Crystal	Space group	System	lab value	Theory	Result
SiGe	P-6m2	+0.8% biaxial strain in the (10-10) plane	-	CHGNet 0.3.0 (machine-learned potential)	lowest zone-center optical phonon frequency (negative if imaginary) 24.91 cm⁻¹
Pt1 Ru1 W2	#25	-	-	r²SCAN	lowest zone-center optical phonon frequency (negative if imaginary) 76.49 cm⁻¹
Ag1 Cu1 Ge2	#164	-	-	GGA-PBEsol	lowest zone-center optical phonon frequency (negative if imaginary) 84.23 cm⁻¹; phonon-induced electrical resistivity parallel to the basal plane at 300 K 14.25 μΩ·cm; phonon-induced electrical resistivity in the c direction at 300 K 20.78 μΩ·cm; e-ph coupling constant 0.748; electronic mean free path ℓ at 300 K 6.031 nm
Bi2 O6 Sr1	#162	on the lattice of SrSb2O6	-	GGA-PBE	lowest zone-center optical phonon frequency (negative if imaginary) 58.41 cm⁻¹
InAl2P3	Imm2	-	-	GGA-PBEsol	lowest zone-center optical phonon frequency (negative if imaginary) 87.23 cm⁻¹; directionally averaged lattice thermal conductivity κ_L at 300 K 29.17 W/(m·K); average κ_L at 300 K (isotopically pure) 29.23 W/(m·K)
AuCu3-type LaPd3	-	-3.6% biaxial strain in the (001) plane, other dimensions held	-	r²SCAN	lowest zone-center optical phonon frequency (negative if imaginary) 106.0 cm⁻¹
fluorite-type LaH2	-	+1% biaxial strain in the (001) plane, other dimensions held	unstrained LaH2 (Fm-3m): resistivity = 30 μΩ cm (295 K)	r²SCAN	lowest zone-center optical phonon frequency (negative if imaginary) 786.5 cm⁻¹; phonon-induced electrical resistivity parallel to the basal plane at 300 K 23.05 μΩ·cm; phonon-induced electrical resistivity in the c direction at 300 K 22.40 μΩ·cm; e-ph coupling constant 0.265; electronic mean free path ℓ at 300 K 7.812 nm
Ga1 N3 Sc1 Y1	#156	-	-	PET-MAD-S 1.6 (machine-learned potential)	lowest zone-center optical phonon frequency (negative if imaginary) 90.23 cm⁻¹
Cu2 Pt1	#164	+0.5% biaxial strain in the (0001) plane	-	PET-MAD-S 1.6 (machine-learned potential)	lowest zone-center optical phonon frequency (negative if imaginary) 84.21 cm⁻¹
Cd2 Mg1 S4 Zn1	#156	-	-	PET-OMat-S (machine-learned potential)	lowest zone-center optical phonon frequency (negative if imaginary) 37.65 cm⁻¹
Ag1 In1	#164	-	-	PET-OMAD-S (machine-learned potential)	lowest zone-center optical phonon frequency (negative if imaginary) 33.62 cm⁻¹
Na3BiO4	Cmmm	-0.8% biaxial strain in the (001) plane	-	GGA-PBEsol	lowest zone-center optical phonon frequency (negative if imaginary) 48.15 cm⁻¹